NaCl-type scandium monoxide(210)
functional: PBE
work function: 2.81 eV

RbAgCuBr₄ [P4₂/mmc]
functional: r2SCAN
heat of formation: -0.87 eV/atom

B2 YRh [Pm3̄m]
functional: r2SCAN
electrical resistivity at 300 K: 6.3 uOhm cm

C15 ScAl₂
functional: PET-OMAD-S (machine-learned potential)
bulk modulus K: 80 GPa

Ag₂ZrBr₆ [R3̄]
functional: HSE06
calculated minimum direct energy gap: 3.03 eV

Ti₂Ga [P6₃/mmc]
functional: r2SCAN
maximum magnetic moment on an individual atom: 1.11 μ_B
saturation magnetisation μ_0M_s: 0.23 T
magnitude of the spin polarization at the Fermi level: 56 %
magnetic energy difference ΔE = E_other − E_FM (lowest-energy other order): 30 meV per magnetic atom

Ta₅Hg [P4/mmm], nonmagnetic calculation
functional: r2SCAN+rVV10
ρ_calc: 16.86 g/cc
cohesive energy of the solid: 6.98 eV/atom
density of states at the Fermi level: 0.97 per eV per atom

wurtzite CdS [P63mc], +0.5% biaxial strain in the (0001) plane
functional: PBEsol
remark: without LO-TO splitting
highest phonon wavenumber at q = 0 (without LO–TO splitting): 294 cm^-1
expt.: CdS (F-43m): highest zone-centre phonon = 246 cm⁻¹ (film, 4.1 nm, 100 K, in situ resonant Raman)

Zr2WPd [Fm-3m], (110) surface
functional: r2SCAN+rVV10
surface energy γ: 2.35 J/m²

RuPdSi₂ [P4/mmm]
functional: PET-OMat-S (machine-learned potential)
G_VRH: 39.21 GPa
E_Hill: 109.9 GPa
elastic stiffness constant C11: 295.0 GPa
elastic stiffness constant C12: 118.0 GPa
elastic stiffness constant C13: 157.4 GPa
elastic stiffness constant C33: 221.9 GPa

zinc aluminate spinel
functional: PBEsol
remark: without LO-TO splitting
highest phonon wavenumber at q = 0 (without LO–TO splitting): 754 cm^-1
expt.: highest zone-centre phonon = 758 cm⁻¹ (single crystal, Raman)

InBN₂ [P4̄m2], (001) biaxial strain, ε = -1%
functional: MS2
calculated bandgap: 0.95 eV

GaB2N2P [I-4m2]
functional: PBEsol
remark: doubtful
ε(0): 11.7

BaSn₂O₂(OH)₂ [P2₁/m]
functional: r2SCAN+rVV10
bulk modulus K: 33 GPa

monoclinic lithium metavanadate, +3% [001] uniaxial strain
functional: PBEsol
longest Li–X distance (X = first-shell neighbor): 2.323 Å
⟨ε_⊥⟩: -1.052 %

AlBPSb [P3m1]
functional: PBEsol
lowest ω_opt(Γ) (< 0 if imaginary): 83.56 cm^-1

SrU₂O₆ [Immm]
functional: r2SCAN
remark: the magnetic order is undecided
net spin moment: 0.00 μ_B/atom

rhombohedral lanthanum aluminum oxide
functional: PBEsol
CBM effective mass: 0.79 m_e

FeCN2 [P63/mmc]
functional: r2SCAN
ρ_calc: 3.90 g/cc
cohesive energy of the solid: 5.42 eV/atom

ordered Sn₀.₅Ge₀.₅Se [Pmc2₁]
functional: derived from perturbation theory for the dielectric response (r2SCAN)
Δn (in-plane): 0.208

A15 V₃Pt [Pm3̄n]
functional: revPBE
N(E) within ~0.2 eV of E_F: 1.363 states/eV per atom

AgHg₄O₄I [Cc]
functional: r2SCAN+rVV10
ρ_calc: 9.29 g/cc
cohesive energy of the solid: 2.25 eV/atom

CoCrO3 [R-3]
functional: PBE
ρ_calc: 5.76 g/cc
cohesive energy of the solid: 5.19 eV/atom

ordered In₀.₅Ga₀.₅BN₂ [I4̄]
functional: PBEsol
elastic stiffness constant C13: 187.7 GPa
elastic stiffness constant C33: 301.4 GPa
elastic stiffness constant C44: 201.8 GPa
VRH Poisson's ratio: 0.247
longitudinal wave speed c_L in a polycrystal: 8.555 km/s
S-wave velocity of the polycrystalline material: 4.960 km/s

CaC8O [Pmmm]
functional: r2SCAN+rVV10
remark: the magnetic order is undecided
maximum magnetic moment on an individual atom: 0.06 μ_B
saturation magnetisation μ_0M_s: 0.01 T
magnitude of the spin polarization at the Fermi level: 57 %
magnetic energy difference ΔE = E_other − E_FM (lowest-energy other order): 0.0 meV per magnetic atom

Mg4ScPS4 [P42/m]
functional: HSE06
heat of formation: -1.58 eV/atom

ordered Sn₀.₅Ge₀.₅S₀.₅Se₀.₅ [Pm]
functional: rev-vdW-DF2
CBM effective mass: 0.31 m_e

SrPb₂Sn [P3m1]
functional: r2SCAN
flat-surface solar absorptance: 25 %
plasmonic quality factor −ε_1/ε_2 at 532 nm: 1.09
spectral reflectance at 532 nm: 75 %
visible light transmission (VLT) at 10 nm film thickness: 19 %
difference in %R between polarizations (λ = 532 nm): 4 points

Rh₂IrO₆ [P2₁/c]
functional: r2SCAN
ρ_calc: 8.72 g/cc
energy relative to competing phases: 11 meV atom⁻¹
cohesive energy of the solid: 4.86 eV/atom
density of states at the Fermi level: 0.48 per eV per atom

NbSeS [P3̄m1]
functional: rev-vdW-DF2
cell volume per atom: 20.7 A^3/atom

CuZnGa4S8 [P1]
functional: r2SCAN
ρ_calc: 3.79 g/cc
energy relative to competing phases: 44 meV atom⁻¹
cohesive energy of the solid: 3.63 eV/atom

CaAuSb [F4̄3m]
functional: PET-OMAD-S (machine-learned potential)
heat of formation: -0.83 eV/atom